Task: estimate the r²SCAN result for BiIrY in F-43m.
Answer: formation energy -0.72 eV/atom

Task: estimate the MACE-MPA-0 (machine-learned potential) result for the (10-11) surface of Ag4Al in R-3m (5.0 Å film).
Answer: E_surf 0.77 J/m^2

Q: What does DD-r2SCANH with spin-orbit coupling give for RbReO4 in I41/a?
A: The theoretical bandgap is 7.76 eV.

Task: estimate the GGA-PBE result for Rb2Te (dirubidium telluride) in Fm-3m (lattice parameters set to K2Te values).
Answer: theoretical bandgap 2.21 eV
In the lab, unstrained Rb2Te (phase not stated) shows a band gap of 3.3 eV.

Task: estimate the r²SCAN result for TaMg2LuO6 in R3.
Answer: magnetic moment 0.00 μB per atom

Task: estimate the r²SCAN result for EuGeO3 in Pm-3m.
Answer: D_calc 8.04 g/cc, signed distance to the hull of all other phases (positive above) 77 meV atom⁻¹, atomisation energy per atom 5.35 eV/atom and Fermi-level density of states 0.83 per eV per atom

Task: estimate the r2SCAN+U result for Mn3Ca2O8 in C2/m.
Answer: D_calc 4.13 g/cc

Q: What does r2SCAN+D3(BJ) give for a sheet of VF4 in P21/c (2 layers)?
A: The cleaving energy is 0.24 J/m^2.

Task: estimate the PBE+D3(BJ) result for GeSSe in P3m1 (-0.5% strain applied along the [0001] axis).
Answer: VRH shear modulus G 22.04 GPa, E_Hill 55.93 GPa, elastic tensor component C11 125.2 GPa, elastic tensor component C12 43.07 GPa, elastic tensor component C13 18.79 GPa and elastic tensor component C33 34.03 GPa

Task: estimate the GGA-PBEsol result for ZnCuBaP2 in I-4m2.
Answer: D_calc 5.67 g/cc and Fermi-level density of states 0.40 per eV per atom

Task: estimate the r²SCAN result for Li2ZnSiO4 (lithium zinc orthosilicate) in I-4.
Answer: average volume per atom 10.2 Å³ per atom

Task: estimate the PBE+U result for alpha-iron(II) sulphate.
Answer: largest on-site spin moment 3.713 μ_B
As measured, FeSO4 (Cmcm) has an ordered moment of 4.1 μB (orthorhombic, for Fe, 4.2 K).

Q: What does LDA give for CdPbSe2 in R-3m (remark: without LO-TO splitting)?
A: The maximum zone-center phonon frequency (no LO-TO splitting) is 156 cm⁻¹.

Task: estimate the r2SCAN+U result for WCrMn2O6 in P1.
Answer: maximum on-site magnetic moment 4.11 μ_B, volume magnetization μ0M 0.00 T and energy gain of the FM state over the most stable alternative spin configuration -30 meV per magnetic atom

Q: What does GGA-PBEsol give for Tl3(CO3)Cl in Cm?
A: The average volume per atom is 20.9 Å³ per atom.

Task: estimate the r2SCAN+rVV10 result for Tl2PdPo2 in Pbam.
Answer: D_calc 10.23 g/cc, signed distance to the hull of all other phases (positive above) 21 meV atom⁻¹, atomisation energy per atom 3.06 eV/atom and Fermi-level density of states 0.30 per eV per atom

Task: estimate the LDA+SOC result for CdLu in Pm-3m (lattice parameters set to LuZn values).
Answer: theoretical bandgap 0.00 eV

Q: What does GGA-PBEsol give for Cu3Au-type Cu3Pt ((111)-plane biaxial strain: +0.75%) (remark: without LO-TO splitting)?
A: The maximum zone-center phonon frequency (no LO-TO splitting) is 238 cm⁻¹.

Q: What does r²SCAN give for ThCr2Si2-type Co2LaP2 (remark: the magnetic order is undecided)?
A: The maximum on-site magnetic moment is 0.70 μ_B, the volume magnetization μ0M is 0.00 T, the abs(P(EF)) is 0.0 % and the energy gain of the FM state over the most stable alternative spin configuration is -1 meV per magnetic atom.
When it is measured, the ordered moment is 0.44 μB (tetragonal ThCr2Si2-type, for Co, neutron powder diffraction) and the saturation moment per atom is 0.16 μB.

Task: estimate the Stillinger-Weber (force field) result for 2H-zinc monosulfide ((11-20)-plane biaxial strain: -1%).
Answer: ΔE vs. the undeformed cell 1.313 meV atom⁻¹ and mean in-plane stress (negative in compression) -1.077 GPa

Q: What does r2SCAN+U give for NiCu2O4 in P-1?
A: The maximum on-site magnetic moment is 0.86 μ_B, the volume magnetization μ0M is 0.00 T and the abs(P(EF)) is 99 %.

Task: estimate the r²SCAN result for HfZrCN in P3m1.
Answer: bulk resistivity at room temperature 29.4 μΩ cm

Task: estimate the derived from perturbation theory for the dielectric response (r2SCAN) result for PtCs6Te2 in P-62m.
Answer: refractive index for light polarised along the slowest principal axis 2.10 and average transverse effective charge of platinum -2.04 e

Q: What does r²SCAN give for CeNi2Al4Ge2 in P-3m1?
A: The D_calc is 5.44 g/cc, the signed distance to the hull of all other phases (positive above) is 13 meV atom⁻¹, the atomisation energy per atom is 4.54 eV/atom and the Fermi-level density of states is 0.25 per eV per atom.